First-principles data

According to r²SCAN+U, Ni2TiO4 [Fd-3m] (at 300 K) has a κ_L of 24 W/mK, an isotopically pure κ_ph of 25 W/mK, a lattice thermal conductivity at a crystallite size of 100 nm of 11 W/mK, a lattice thermal diffusivity of 8.0 mm²/s, a C_V per unit volume of 3.04 MJ/(m³ K) and a heat-capacity-weighted anharmonic phonon linewidth as a percentage of frequency of 1.3.

According to r2SCAN meta-GGA, loellingite FeAs2 (600 K) has a κ_L,a of 17 W/mK, a κ_L,b of 16 W/mK and a lattice thermal conductivity along [001] of 19 W/mK.

At the r2SCAN meta-GGA level, SrLaCuS3 [Pnma] (at 600 K) shows a κ_L,a of 1.2 W/mK, a κ_L,b of 1.4 W/mK and a lattice thermal conductivity along [001] of 1.1 W/mK.

At the r2SCAN meta-GGA level, kyawthuite (BiSbO4) [C2/c] (at 300 K) shows a κ_L of 7.7 W/mK, an isotopically pure κ_ph of 7.8 W/mK, a lattice thermal conductivity at a crystallite size of 100 nm of 5.0 W/mK, a lattice thermal diffusivity of 3.2 mm²/s, a C_V per unit volume of 2.43 MJ/(m³ K) and a heat-capacity-weighted anharmonic phonon linewidth as a percentage of frequency of 1.4.

At the r²SCAN+rVV10 level, Zn2Sn2Sb3As [C2] (at 300 K) shows a κ_L,a of 11 W/mK, a κ_L,b of 11 W/mK and a lattice thermal conductivity along [001] of 11 W/mK.

At the r2SCAN meta-GGA level, kappa-Ga2O3 [Pna21] (at 300 K) shows a κ_L,a of 3.5 W/mK, a κ_L,b of 3.1 W/mK and a lattice thermal conductivity along [001] of 2.2 W/mK. In the lab, Ga2O3 (Pna21) shows a thermal conductivity of 3.2 W/(m K) (film, 320 nm, 295 K, time-domain thermoreflectance) and a thermal conductivity of 2.26 W/(m K) (film, 689 nm, along c, 293 K, frequency-domain thermoreflectance).

According to r2SCAN meta-GGA, KPO2NH [R-3] (300 K) has a κ_L of 0.89 W/mK, an isotopically pure κ_ph of 0.89 W/mK, a lattice thermal conductivity at a crystallite size of 100 nm of 0.82 W/mK, a lattice thermal diffusivity of 0.47 mm²/s and a C_V per unit volume of 1.89 MJ/(m³ K).

According to r2SCAN meta-GGA, KTb2CuS4 [Cmcm] (300 K) has a κ_L of 3.1 W/mK, an isotopically pure κ_ph of 3.1 W/mK, a lattice thermal conductivity at a crystallite size of 100 nm of 2.1 W/mK, a lattice thermal diffusivity of 1.8 mm²/s, a C_V per unit volume of 1.69 MJ/(m³ K) and a heat-capacity-weighted anharmonic phonon linewidth as a percentage of frequency of 2.1.

According to r2SCAN meta-GGA, KYCu2O4 [P4/mmm] (at 600 K) has a κ_L,a of 6.0 W/mK, a κ_L,b of 6.0 W/mK and a lattice thermal conductivity along [001] of 1.2 W/mK.

According to r2SCAN meta-GGA, gamma2-Mn5Al8 (300 K) (remark: metallic, and in good metals electrons carry most of the heat; the lattice part leaves out scattering by electrons, so may be too high) has a κ_L of 2.6 W/mK, an isotopically pure κ_ph of 2.6 W/mK, a lattice thermal conductivity at a crystallite size of 100 nm of 2.0 W/mK, a lattice thermal diffusivity of 1.0 mm²/s, a C_V per unit volume of 2.55 MJ/(m³ K) and a heat-capacity-weighted anharmonic phonon linewidth as a percentage of frequency of 1.9.

At the r²SCAN+U level, MgMnP4O12 [C2/c] (300 K) shows a κ_L of 1.7 W/mK, an isotopically pure κ_ph of 1.7 W/mK, a lattice thermal conductivity at a crystallite size of 100 nm of 1.5 W/mK, a lattice thermal diffusivity of 0.81 mm²/s and a C_V per unit volume of 2.14 MJ/(m³ K).

At the r2SCAN meta-GGA level, LiGaW2O8 [P2/c] (300 K) shows a κ_L,a of 1.7 W/mK, a κ_L,b of 2.8 W/mK and a lattice thermal conductivity along [001] of 5.5 W/mK.

According to r²SCAN+U, CuNi3O4 [Cmmm] (at 600 K) has a κ_L of 7.6 W/mK, an isotopically pure κ_ph of 7.7 W/mK, a lattice thermal conductivity at a crystallite size of 100 nm of 5.2 W/mK, a lattice thermal diffusivity of 1.8 mm²/s, a C_V per unit volume of 4.23 MJ/(m³ K) and a heat-capacity-weighted anharmonic phonon linewidth as a percentage of frequency of 5.3.

According to r2SCAN meta-GGA, Al2MoO6 [P42/mnm] (600 K) has a κ_L of 5.5 W/mK, an isotopically pure κ_ph of 5.5 W/mK, a lattice thermal conductivity at a crystallite size of 100 nm of 4.6 W/mK, a lattice thermal diffusivity of 1.4 mm²/s, a C_V per unit volume of 3.88 MJ/(m³ K) and a heat-capacity-weighted anharmonic phonon linewidth as a percentage of frequency of 5.0.

At the r²SCAN+rVV10 level, ZnInGaSe3S [P1] (300 K) shows a κ_L of 6.8 W/mK, an isotopically pure κ_ph of 6.9 W/mK, a lattice thermal conductivity at a crystallite size of 100 nm of 3.4 W/mK, a lattice thermal diffusivity of 4.3 mm²/s, a C_V per unit volume of 1.57 MJ/(m³ K) and a heat-capacity-weighted anharmonic phonon linewidth as a percentage of frequency of 1.1.

According to r²SCAN+rVV10, Y2NBr2Cl [C2/m] (600 K) has a κ_L,a of 0.73 W/mK, a κ_L,b of 3.4 W/mK and a lattice thermal conductivity along [001] of 1.2 W/mK.